Computed values

1. trigonal Ta2CSeS [P3m1, No. 156]: r2SCAN+rVV10 ε_2^inter(0.5 eV) 41, ε_2^inter(0.75 eV) 46, ε_2^inter(1 eV) 20, ε_2^inter(1.25 eV) 9.2, ε_2^inter(1.5 eV) 5.9, ε_2^inter(2 eV) 4.8
2. tetragonal LaAgTa2O7 (lanthanum silver tantalum oxide) [I-4m2, No. 119]: r2SCAN maximum Pockels coefficient r_max 1.32 pm/V, (n³r)_max 12.0 pm/V, largest n³r divided by the dielectric constant along the field 0.62 pm/V
3. trigonal Sm2O2(CN2) [P-3m1, No. 164], substitutional F impurity at the O site, in the growth that favours it most: r2SCAN with HSE06 band edges defect formation energy at the valence band maximum (q = +1) -2.76 eV
4. C12H12O6P2 [P21/c]: r2SCAN+rVV10 C 2p electron count per atom (filled states) 2.9, normalized first moment of the occupied C 2p projected density of states about the VBM -4.41 eV, H 1s electron count per atom (filled states) 0.6, normalized first moment of the occupied H 1s projected density of states about the VBM -6.14 eV, P 3p electron count per atom (filled states) 1.3, normalized first moment of the occupied P 3p projected density of states about the VBM -6.25 eV
5. tetragonal Tb4N3 (terbium nitride) [I4/mmm, No. 139], (100) face: r2SCAN vacuum work function 2.2 eV
6. orthorhombic BeZn2SSe2 [Imm2, No. 44]: PBEsol orientationally averaged effective hole mass (harmonic average) 0.328 m0, G_VRH 36.07 GPa, VRH Young's modulus 93.15 GPa, Hill-averaged Poisson ratio 0.291, speed of sound (longitudinal, polycrystalline) 5.108 km s⁻¹
7. orthorhombic Co-Ga compound CoGa2 [Cmcm, No. 63]: r2SCAN bare plasma frequency ω_pl 3.51 eV, Fermi-surface rms average of v_F 5.04 ×10⁵ m/s, resistivity–mean free path product (ρλ) 20.6 ×10⁻¹⁶ Ω m², minimum plasma frequency 1.93 eV, largest intraband plasma frequency 5.41 eV, product of bulk resistivity and mean free path (ρ_0λ) along the optimal axis 8.63 ×10⁻¹⁶ Ω m²
8. arsenopyrite (iron arsenic sulfide): r2SCAN electric field gradient V_zz at S -5.37 ×10²¹ V/m², EFG asymmetry parameter η at the S site 0.56, absolute value of eQV_zz/h at the sulfur nucleus 9.01 MHz, position of the highest-frequency peak in the sulfur NQR spectrum 4.73 MHz
9. monoclinic Ga2Si2O7 [P21/c, No. 14]: r2SCAN Si–O nearest-neighbor distance 1.60 Å, Ga–O nearest-neighbor distance 1.81 Å
10. a-BaTiO3 on GaN: r2SCAN with hybrid band edges (remark: a learned potential made the glass) E_v(GaN) - E_v(BaTiO3) 0.831 eV
11. Pm-3m VIr3(111) on P63/mmc ZrNi3(0001): r2SCAN+rVV10 separation work 5.47 J/m2, shortest interatomic distance across the interface 2.61 Å, ΔΦ (VIr3 relative to ZrNi3) 0.85 eV
12. tetragonal RbKTe (rubidium potassium telluride) [P4/nmm, No. 129]: HSE06+D3 total magnetic moment per atom 0.0 Bohr magnetons per atom
13. tetragonal Sr2TiO3F2 [P4/nmm, No. 129], Ti monovacancy: r2SCAN with HSE06 band edges number of singly occupied orbitals in the +2 charge state 0.00, number of singly occupied orbitals in the +1 charge state 1, number of singly occupied orbitals in the 0 charge state 0.00, number of singly occupied orbitals in the -1 charge state 1, number of singly occupied orbitals in the -2 charge state 0.00, number of singly occupied orbitals in the -3 charge state 1
14. ZnAlON [Pca21], electrons: r2SCAN + spin-orbit coupling Seebeck coefficient at 600 K and a carrier concentration of 1e+18 cm⁻³ -434 μV K⁻¹, Seebeck coefficient at 600 K and a carrier concentration of 1e+19 cm⁻³ -241 μV K⁻¹, Seebeck coefficient at 600 K and a carrier concentration of 1e+20 cm⁻³ -87 μV K⁻¹
15. β-Ga2O3/β-Al0.75Ga1.25O3 on β-Al0.75In0.25GaO3(010): a dielectric-dependent hybrid + spin-orbit coupling E_c(β-Al0.75Ga1.25O3) - E_c(β-Ga2O3) 0.753 eV, calculated band gap E_g of β-Ga2O3 5.050 eV, calculated band gap E_g of β-Al0.75Ga1.25O3 5.786 eV
16. hexagonal LaAgSb (lanthanum silver antimonide) [P63/mmc, No. 194], substitutional Bi impurity at the Sb site, 1 in 12: r2SCAN cell length a 4.725 Å, lattice parameter c 17.06 Å, mean distance between the dopant and its 3 nearest neighbours 2.926 Å, lattice volume change on a per-atom basis 0.427 %
17. monoclinic Hf2Mo4Ga3C3 (hafnium molybdenum gallium carbide) [C2/c, No. 15]: r2SCAN formation energy -0.4 eV/atom
18. Al(111) on Al2O3(0001) (corundum structure): r2SCAN+rVV10 with HSE06 band edges φ_Bn 4.41 eV; vs observed: Al on Al2O3: Schottky barrier for electrons = 1.5 eV (film, barrier 1 of asymmetric Al-Al2O3-Al tunnel junction, tunnel current temperature dependence)
19. cubic Tl2RbAsF6 [Fm-3m, No. 225]: GW (G0W0@PBEsol) calculated E_g (direct) 4.514 eV, median photon energy of the optical transitions 9.779 eV
20. hexagonal chromium monohydride [P63/mmc, No. 194]: vdW-DF3-opt2 spin moment per Cr atom 0.00 μ_B
21. IrNi5 [Amm2], neutral Ni vacancy (site 3 of 5), 36-atom cell, Ni-rich: r2SCAN formation enthalpy 1.3 eV
22. tetragonal Sc-Hf-Pt compound Sc2HfPt9 [P4/mmm, No. 123]: r2SCAN ε_2^inter(3 eV) 33, ε_2^inter(5 eV) 9.2
23. SrCaSn [Pnma]: r2SCAN crystallographic density D_x 3.90 g/cm3, E_compound − E_competing phases -36 meV atom⁻¹, atomization energy per atom 3.19 eV/atom
24. shandite-type Co3In2S2: r2SCAN average linear TEC at T = 100 K 10.0 ×10⁻⁶ K⁻¹, average linear TEC at T = 200 K 13.8 ×10⁻⁶ K⁻¹, average linear TEC at T = 300 K 14.9 ×10⁻⁶ K⁻¹, average linear TEC at T = 400 K 15.4 ×10⁻⁶ K⁻¹, average linear TEC at T = 500 K 15.6 ×10⁻⁶ K⁻¹, average linear TEC at T = 700 K 15.9 ×10⁻⁶ K⁻¹
25. Sr2YTaO6 [I4/m], holes: HSE06 + spin-orbit coupling highest power factor normalised by the relaxation time at 300 K 46 ×10¹⁰ W/(m K² s), highest power factor normalised by the relaxation time at 600 K 55 ×10¹⁰ W/(m K² s), highest power factor normalised by the relaxation time at 900 K 62 ×10¹⁰ W/(m K² s)
26. orthorhombic Ca3TaN3 (calcium tantalum nitride) [Cmcm, No. 63]: PBEsol formation energy -1.1 eV/atom
27. Ca3Co2O6 [C2/c]: r2SCAN+U B/G ratio 1.66, compressional wave velocity 7.05 km s⁻¹, shear-wave speed c_s 4.08 km s⁻¹, average acoustic velocity 4.52 km s⁻¹, T_D 602 K, minimal lattice thermal conductivity (k_min) 1.7 W m⁻¹ K⁻¹; vs observed: Ca3Co2O6 (R-3c): Debye temperature = 415 K (single crystal, calorimetric, relaxation calorimetry)
28. NbTaAl [P63/mmc]: r2SCAN electronic density of states near the Fermi level (within about 0.2 eV) 0.622 states/eV per atom, G_VRH 69.98 GPa, VRH Young's modulus 185.4 GPa, elastic stiffness constant C11 277.6 GPa, elastic stiffness constant C12 158.2 GPa, elastic stiffness constant C13 83.81 GPa
29. La4Al2O9 [P21/c]: r2SCAN dimensionless Fröhlich coupling strength for electrons 2.59, e⁻ polaron binding energy 158 meV, e⁻ polaron eff. mass 1.0 m0, effective LO phonon energy ħω_LO 59 meV
30. GdNiO3 [Pnma]: r2SCAN+U (remark: In frozen waves, with the same functional and other k-points, the mode nearest to the one at 321i cm⁻¹ lies at 257i, so that frequency is doubtful) percent change in lattice parameter a per 1% change in volume 0.48, percent change in lattice parameter b per 1% change in volume 0.26, percent change in lattice parameter c per 1% change in volume 0.26
31. hexagonal Ag-Au-Zn compound AgAu5Zn3 [P63/mcm, No. 193]: r2SCAN atomic volume 16 Å^3/atom
32. orthorhombic Na2AgCl3 (sodium silver chloride) [Immm, No. 71], -2% biaxial strain in the (001) plane: PBEsol+D3(BJ) lowest ω_opt(Γ) (< 0 if imaginary) 59.68 cm^-1